Simulation summary

We ran HSE06+D3(BJ) on ScSb2Se2S2Br (space group #12) (-2% uniaxial deformation along [010]) and found that its frequency of the lowest Γ-point optical mode (negative values denote imaginary frequencies) is 54.61 cm⁻¹.
We ran DFT (r2SCAN) on Sr9La6Al6Tc4O35 (space group #71) and found that its calculated band gap Eg is 1.86 eV.
We ran r²SCAN with HSE06 band edges on the point defect C_O in beta-tellurium trioxide (remark: further charges may be stable) and found that its N_unpaired (q = +4) is 0.00, its N_unpaired (q = +3) is 1, its N_unpaired (q = +2) is 0.00, its N_unpaired (q = +1) is 1 and its N_unpaired (q = 0) is 0.00.
We ran DFT (r2SCAN) on Sr3YIrO6 (space group #167) and found that its ab-plane effective electron mass is 3.8 m0 and its c-axis electron effective mass is 0.61 m0.
When AuBiOSe (space group #129) is calculated with HSE06+D3(BJ), the calculated band gap Eg is 0.63 eV.
When ordered BeTe0.5Se0.5 (space group #122) is calculated with DFT (r2SCAN), the static εr is 8.0.
We ran rev-vdW-DF2 on alpha-germanium monosulfide ([100], [010] shear strain component = +3.6%) and found that its calculated lowest direct bandgap is 1.132 eV. When unstrained GeS (Pnma) is measured, the smallest direct gap is 1.6 eV (single crystal, room-temperature absorption).
We ran r²SCAN+U+rVV10 on nickel dioxide (space group #166) and found that its E_vac − E_CBM (monolayer) is 6.96 eV, its out-of-plane distance between a layer's outermost nuclei is 1.89 angstrom, its single-layer strain on separation from the parent crystal is 0.0 %, its basal spacing of the crystal is 4.81 angstrom and its shortest interlayer contact is 2.91 angstrom.